Simulation summary

PuU2Rb3O9 (P-3m1) was studied in r²SCAN, where its calculated band-gap energy (incl. SOC) equals 0.00 eV.
Zn12Mg5La2 (R-3m) was studied in r²SCAN, where its interband ε_2 at 0.5 eV equals 94, its interband ε_2 at 0.75 eV equals 72, its interband ε_2 at 1 eV equals 62, its interband ε_2 at 1.25 eV equals 50, its interband ε_2 at 1.5 eV equals 41 and its interband ε_2 at 2 eV equals 30.
Within PET-MAD-S 1.6 (machine-learned potential), Al4Ru5Ta (P4/mmm) is found to have a lowest optical phonon frequency at Γ (imaginary shown as negative) of 67.89 cm⁻¹.
A vacancy of N next to a vacancy of Si in Si2N2O (Cmc21) was studied in HSE (remark: v_N–v_Si(-2) can rearrange into a lower defect; v_N–v_Si(-3) can rearrange into a lower defect; v_N–v_Si(-3) may not be converged; v_N–v_Si can rearrange into a lower defect), where its ε(−3/−2) − E_v equals 3.57 eV and its E_c − ε(−3/−2) equals 3.04 eV.
Within GGA-PBEsol, MgCs3H5 (I4/mcm) is found to have a lattice parameter a of 8.152 Å and a cell length c of 12.59 Å. Experiment gives MgCs3H5 (I4/mcm) a = 8.402, c = 12.695 Å (diffraction).
Within OFR2, Mn2Ti7 (C2/m) ((001) plane strained biaxially by +1.6%) is found to have a calculated energy band gap of 0.00 eV.
Within r²SCAN+rVV10, SnAg2BaTe4 (I222) is found to have an α_s (opaque sample) of 68 %, a fraction of daylight transmitted by a 10-nm-thick film of 43 %, a hyperbolic bandwidth of 0.00 eV and an average interband contribution to Im(ε) in the 800–2500 nm range of 1.1.
Within r²SCAN, Ti6Sb2P (P-62m) is found to have a titanium 3d occupation number per atom of 3.1, a normalized first moment of the occupied Ti 3d projected density of states about E_F of -1.76 eV, an antimony 5s occupation number per atom of 1.5, a normalized first moment of the occupied Sb 5s projected density of states about E_F of -10.65 eV, an antimony 5p occupation number per atom of 3.8 and a normalized first moment of the occupied Sb 5p projected density of states about E_F of -4.02 eV.